crystal; space group; system; functional; remark; result; experimental value
W2Se3S; Cm; sheet, 2 layers; PBE+D3(BJ); -; cleavage energy 0.58 J m⁻²; -
HfReN; P4/nmm; -; DFT-r2SCAN; -; magnetization M 0.00 μ_B/atom; -
1T-SnSSe; -; (0001)-plane biaxial strain: -1%; DFT (LDA); doubtful; hole eff. mass (directional harmonic avg.) 0.582 m_0; -
CaInSn3Sb3; Pm-3m; -; r²SCAN+rVV10; -; "calculated density 6.20 g/cm3; E_compound − E_competing phases 195 meV atom⁻¹; cohesive energy of the solid 3.10 eV/atom; density of states at the Fermi level 0.57 per eV per atom"; -
CsTaB2O6; Amm2; -; r²SCAN+rVV10; -; magnetization M 0.00 μ_B/atom; -
BiLaO2Br2; P21/m, #11; -; r²SCAN, of the electrons alone, at long wavelengths; -; "optical anisotropy Δn 0.197; optical index n 2.211"; -
Ti4CoNiCu2; P4mm; 1 + 1 superlattice; MS2; -; magnetization M 0.17 μ_B/atom; -
α-TiNBr; Pmmn; -; DFT-r2SCAN; -; magnetization M 0.00 μ_B/atom; -
BiSbTe3; R3m; -; r²SCAN+rVV10; -; formation energy per atom -0.20 eV/atom; -
zinc-blende CdS; F-43m; +2.4% biaxial strain in the (001) plane, other dimensions held; DFT-HSE06; -; theoretical smallest direct gap 1.690 eV; unstrained CdS (cubic, F-43m): band gap 2.41 eV
MgBa3GeN4; Pnna, #52; -; DFT-r2SCAN; -; magnetization M 0.00 μ_B/atom; -
CaLiSb; Pnma, #62; -; DFT-r2SCAN; -; theoretical VBM–CBM gap 1.01 eV; -
Be; P63/mmc, #194; at p = 5 GPa; DFT-r2SCAN; without LO-TO splitting; top zone-centre optical mode 742 1/cm; -
CaMgO2; R-3m, #166; -; DFT-PBE; -; cell volume per atom 12.0 Å³/atom; -
Ti3Mg2C2O3; R-3m, #166; -; DFT-PBEsol; -; theoretical VBM–CBM gap 0.00 eV; -
SnPO3F; P1, #1; -; DFT-r2SCAN; -; "highest piezoelectric coupling k² for thickness-longitudinal vibration 29.6 %; maximum longitudinal piezoelectric stress coefficient 0.73 C m⁻²; maximum effective transverse piezoelectric coefficient e31,f 0.30 C m⁻²; hydrostatic piezoelectric coefficient d_h 33.0 pC/N"; -
CuNiV2O6; P1; -; r²SCAN+U; -; magnetization M 0.10 μ_B/atom; -
Ta2MgO6; P-31m, #162; -; PBE0; -; theoretical VBM–CBM gap 6.04 eV; Ta2MgO6 (P42/mnm): band gap 4.28 eV (absorption edge in optical transmission)
Cs2HI3Cl2; C2/m, #12; -; DD-r²SCANH with spin-orbit coupling; -; difference between the lowest direct and fundamental band gaps (E_dir − E_g) in DD-r2SCANH 0.11 eV; -
ScPbCsSe3; Cmcm, #63; -; r²SCAN+rVV10; -; "calculated density 4.98 g/cm3; E_compound − E_competing phases 112 meV atom⁻¹; cohesive energy of the solid 4.06 eV/atom"; -
Cs2PbF6; P-3m1; -; DFT-HSE06; -; theoretical VBM–CBM gap 5.80 eV; -
PtCs2F6; P-3m1, #164; -; r²SCAN+rVV10; -; magnetization M 0.00 μ_B/atom; -
AlGa2NAs2; I-4m2, #119; -; DFT-PBEsol; -; "G_VRH 46.13 GPa; Hill-averaged Young's modulus 118.3 GPa; elastic constant C11 162.6 GPa; elastic constant C12 44.44 GPa; elastic constant C13 67.29 GPa; elastic constant C33 132.1 GPa"; -
BiBr3; C2/m; sheet, 1 layer; PBE+D4; -; theoretical VBM–CBM gap 2.98 eV; -